DFT results

crystal  space group  case  method  remark  result  experiment
tetragonal AlAuPd₂  No. 123  -  r2SCAN meta-GGA  -  shear modulus 72.0 GPa; Young's modulus 190 GPa; Poisson ratio 0.32; density 12 g/cm³; hydrostatic bulk modulus 177 GPa; universal anisotropy index 0.49  -
monoclinic Ba₂Ir₂OS₃  No. 6  -  vdW-DF-cx  doubtful: the cell and its end members may not have kept one structure  energy of mixing from BaIrO2 and BaIrS2 in the Cmcm structure 70.66 meV/atom  -
cubic CuPSr  No. 216  -  PBEsol+D3(BJ)  -  lowest optical phonon at the zone centre (negative if imaginary) 83.48 cm⁻¹  -
amorphous SiO2  -  Gd on Si's site, mean over sites  r2SCAN meta-GGA  the same calculation in HSE06 failed its lab check; a learned potential made the glass  transition level above valence band (0/-1) 1.32 eV  -
trigonal Br₆CaCsSb  No. 149  -  PET-OMAD-S (machine-learned potential)  -  lowest optical phonon at the zone centre (negative if imaginary) 17.50 cm⁻¹  -
FeMoO3  R3c  transition: Néel  r2SCAN+U fit to orders  -  mean-field Néel temperature by the fit to orders 610 K; Curie-Weiss temperature by the fit to orders -1158 K  -
monoclinic Ce₂S₅Si  No. 14  -  r2SCAN meta-GGA  -  volume 23.0 Å³ per atom  volume = 22.72 Å³/atom (diffraction)
orthorhombic CdMgTlZr  No. 47  -  r2SCAN meta-GGA  -  resistivity times mean free path along worst axis 20.5 ×10⁻¹⁶ Ω m²  -